First-principles data

compound, space group, functional, result, measured
wurtzite boron monophosphide, P6₃mc, GGA-PBEsol, modulus of rigidity (Hill average) 164.0 GPa; VRH Young's modulus 372.2 GPa; total energy per atom referenced to the zinc-blende (B3) structure 9.46 meV per atom; isotropic Poisson ratio (VRH) 0.135; empirical Vickers hardness estimate 24.77 GPa, "BP (F-43m): shear modulus 136 GPa, Young's modulus 362 GPa (polycrystal, nanoindentation), Poisson's ratio 0.19; BP (sphalerite, F-43m): Knoop hardness 3200 kgf/mm²"
Mg2Zn3S4Se, R3m, GGA-PBEsol, static relative permittivity 8, -
CoO, P63/mmc, r2SCAN+U, saturation magnetic polarisation Js 0.00 T, -
triclinic EuB₈O₇N₄, P1, "the learned potential PET-OMATPES, at its own relaxed structure and not DFT's", volume after relaxation with a machine learning potential 10.35 Å³ per atom; MLFF-predicted E_form after MLFF relaxation -2.172 eV/atom; MLIP energy above competing phases (MLIP-relaxed structures) 58 meV per atom, -